DFT-r2SCAN predicts that KSrHg2 [Fm-3m] has an enthalpy of formation of -0.32 eV atom⁻¹.
r2SCAN+rVV10 gives wurtzite ZnO an enthalpy of formation of -1.67 eV atom⁻¹. When it is measured, the formation enthalpy is -348.3 kJ/mol (zincite, 298 K).
HSE06+D3 predicts that AlSiS [R-3m] has an enthalpy of formation of -0.65 eV atom⁻¹.
DFT-PBE predicts that YScIn2Al2N6 [P3m1] (2 + 2 superlattice) (remark: doubtful: it includes the strain energy of another functional's geometry) has an enthalpy of formation of -0.75 eV atom⁻¹.
DFT-r2SCAN gives OsI2F4 [C2/m] an enthalpy of formation of -1.29 eV atom⁻¹.
DFT-r2SCAN gives ordered Na0.5Li0.5BO2 [P-1] an enthalpy of formation of -2.46 eV atom⁻¹.
DFT-r2SCAN predicts that CeRh2Si [Cmcm] has an enthalpy of formation of -1.06 eV atom⁻¹.
DFT-r2SCAN gives SrCuZnH [P4/nmm] an enthalpy of formation of -0.24 eV atom⁻¹.
TPSS predicts that HfAu2Al [Fm-3m] (remark: doubtful: it includes the strain energy of another functional's geometry) has an enthalpy of formation of -0.50 eV atom⁻¹.
DFT-HSE06 predicts that Na4CO4 [I-42m] has an enthalpy of formation of -1.34 eV atom⁻¹.
DFT-PBE gives ZrAs2O7 [R-3] an enthalpy of formation of -1.85 eV atom⁻¹.
DFT-r2SCAN gives FeCo3AlSi [P3m1] an enthalpy of formation of -0.45 eV atom⁻¹.
DFT-r2SCAN predicts that Li4SiO4 [P-42_1c] has an enthalpy of formation of -2.49 eV atom⁻¹. Experimentally, Li4SiO4 (P21/m) has a formation enthalpy of -556.9 kcal/mol (298 K).
PET-OMat-S (machine-learned potential) gives Y2ScNb [Pmm2] an enthalpy of formation of 0.26 eV atom⁻¹.
DFT-r2SCAN gives TiReTc2 [Fm-3m] an enthalpy of formation of -0.33 eV atom⁻¹.
HSEsol gives BeGaBS4 [I-4] an enthalpy of formation of -0.79 eV atom⁻¹.
DFT-HSE06 gives Ba3Lu4O9 [C2/m] an enthalpy of formation of -3.19 eV atom⁻¹.
DFT-r2SCAN predicts that CaMg3Ge4P8 [P-4] has an enthalpy of formation of -0.41 eV atom⁻¹.
DFT-r2SCAN gives Na2S2O8 [P-1] an enthalpy of formation of -1.53 eV atom⁻¹.
PET-OMat-S (machine-learned potential) gives a nanosheet of InSe an enthalpy of formation of -0.53 eV atom⁻¹.
DFT-PBEsol gives SrMgGe [P-6m2] an enthalpy of formation of -0.41 eV atom⁻¹.
r2SCAN+D4 predicts that Si2OCl2 [C2/m] has an enthalpy of formation of -1.47 eV atom⁻¹.
DFT-r2SCAN gives UBeB12 [F-43m] an enthalpy of formation of -0.21 eV atom⁻¹.
DFT-r2SCAN predicts that Ti2Sn [P6_3/mmc] has an enthalpy of formation of -0.37 eV atom⁻¹.
DFT-PBEsol gives TaAl3 [P4/mmm] an enthalpy of formation of -0.10 eV atom⁻¹. As measured, TaAl3 (I4/mmm) has a formation enthalpy of -95.3 kJ/mol (298 K, Knudsen effusion mass spectrometry).
r2SCAN+rVV10 gives BaTh3Ir2 [P6/mmm] an enthalpy of formation of -0.60 eV atom⁻¹.
DFT-r2SCAN predicts that Pd2SeI2 [I4_1/amd] has an enthalpy of formation of -0.30 eV atom⁻¹.
DFT-PBE gives CsY2Te3 [P-3m1] an enthalpy of formation of -1.39 eV atom⁻¹.
DFT-r2SCAN gives ZnV2O6 [Amm2] an enthalpy of formation of -2.18 eV atom⁻¹.
DFT-r2SCAN predicts that orthorhombic Sr2Si [Pnma] has an enthalpy of formation of -0.46 eV atom⁻¹. When it is measured, the formation enthalpy is -119.1 kJ/mol (powder, 298 K, Knudsen effusion mass spectrometry and weight loss).
DFT-PBE predicts that Na3TiCl6 [P21/c] has an enthalpy of formation of -1.75 eV atom⁻¹.
DFT-r2SCAN gives ErPO4 [Cmcm] an enthalpy of formation of -3.29 eV atom⁻¹. In experiments on ErPO4 (I41/amd), the formation enthalpy is -1985 kJ/mol, or -3.429 eV/atom (powder, 298 K, oxide-melt drop solution calorimetry).